Compound	Space group	System	Functional	Remark	Result	measured
O₉P₂SiV	P4/ncc	-	r²SCAN+U shifted to the HSE06 gap	-	absorption threshold for vertical transitions at α = 1 μm⁻¹ 5.55 eV; calculated E_onset − E_g 1.26 eV; absorption threshold for vertical transitions at α = 10 μm⁻¹ 6.51 eV; optical absorption coefficient for vertical transitions at a wavelength of 589 nm 0.00 per μm; ideal solar conversion efficiency of a 0.5 micron thick PV cell without phonon-assisted absorption 0.0 %	-
Ag₂KRbTe₄Zr	P2	-	r²SCAN	without LO-TO splitting	maximum zone-center phonon frequency (no LO-TO splitting) 229 cm-1	-
AmO₆Ra₂Ta	I4/m	-	r²SCAN	-	density of states effective mass for electrons 2.2 m0; effective density of states at the conduction band edge at room temperature 8.3e+19 per cm³; energy offset of the next same-spin conduction band 1.70 eV; energy separation to the opposite-spin conduction band minimum 1.47 eV; effective mass of holes 3.1 m0; hole DOS effective mass 4.7 m0	-
Ba₂GaSe₄	P2₁/c	-	revPBE+D3	-	unit-cell parameter a 13.124 Å; b-axis lattice constant 6.378 Å; unit-cell edge length c 20.577 Å; β 104.90 degrees	a = 13.239, b = 6.431, c = 20.643 Å (single crystal, single-crystal X-ray diffraction, on the paper's own axes)
AsNb₃Si₅	C2	-	HISS	-	bulk modulus K 197 GPa	-
Ti5Ge3	P-31m	-	GGA-PBEsol	-	electronic DOS in a window of about ±0.4 eV centered on the Fermi energy 0.741 states/eV per atom	-
Co₂Sc₂Sn	Immm	-	r²SCAN	-	d_NN(Co–Co) 2.19 Å; d_NN(Co–Sn) 2.61 Å; d_NN(Sc–Co) 2.76 Å	-
Ag₄Pr₃Sn₄ (011)	Immm	outermost layer PrAg, subsurface Sn	r²SCAN	-	surface energy 0.99 J/m2	-
ZnAt2	P-3m1	-	LDA	-	bulk modulus K 24 GPa	-
inverse spinel Mg2SnO4	Imma	Cl on O's site, site 8h at 0 0.02 0.24, in the growth that favours it most	r²SCAN with HSE06 band edges	further charges may be stable	midgap formation energy 0.62 eV	-
CuNb₃ (001)	P4/nmm	-	r²SCAN	-	electron work function 4.63 eV	-
NaLiCdTe2	P3m1	-	r²SCAN+rVV10	-	ΔH_f -0.92 eV atom⁻¹	-
CoGeH₂Pu	Cmcm	-	r²SCAN	-	net spin moment 1.19 Bohr magnetons per atom	-
AuCl₄Li₃	R3m	-	LDA	-	lowest q = 0 optical phonon frequency ν_opt (minus sign if imaginary) -47.00 cm-1	-
beta-SrCN2	R-3m	on the r2SCAN structure	G0W0@r²SCAN, plus r²SCAN's shift by spin-orbit coupling	-	calculated smallest direct gap 6.48 eV	-
Pd₃B on 3C-SiC(110)	-	-	r²SCAN	-	interfacial energy γ 0.78 J/m2	-
La2Pd3AuAs4	P-4m2	-	r²SCAN	-	real part of the relative permittivity at 633 nm 3.6; optical dielectric constant (imaginary part, 633 nm) 15	-
Cu₃Ni₃Rh₂	Pmmm	1:1 superlattice	GGA-PBEsol	-	average distance between Cu and its 12 nearest neighbours 2.544 Å	-
pyrite-type stannic oxide	Pa3̄	Ga substituting for Sn (Ga_Sn), under the most favorable growth conditions for the defect	r²SCAN with HSE06 band edges	-	midgap formation energy 2.14 eV	-
CrS₄Zn₂	Ama2	-	rev-vdW-DF2	-	electronic DOS in a window of about ±0.4 eV centered on the Fermi energy 0.359 states/eV per atom; spin polarisation of the electronic states near the Fermi level 89.45 %; largest on-site spin moment 2.034 μB; total-energy difference E − E(ordered I4̄2m) 108.9 meV per atom	-
Hf2PSe	R3m	-	r²SCAN	-	N(E_F) with SOC 0.57 per eV per atom	-
C₆H₆BiCl₄N₃	P1̄	-	r²SCAN+rVV10	-	energy above hull (E_hull) 212 meV per atom; cohesive energy (E_coh) 4.44 eV atom⁻¹; volumetric mass density 2.69 g/cc; SOC-corrected formation energy -0.294 eV atom⁻¹	-
Cl₆CoKMn	P1	-	HSE	-	calculated smallest direct gap 1.78 eV	-
O₁₂SbSe₄V	P2₁/c	-	r²SCAN	-	energy above hull (E_hull) 0.0 meV per atom; cohesive energy (E_coh) 4.05 eV atom⁻¹; volumetric mass density 4.28 g/cc; SOC-corrected formation energy -1.186 eV atom⁻¹	O12SbSe4V (Pa-3): density 4.365 g/cm³ (X-ray diffraction)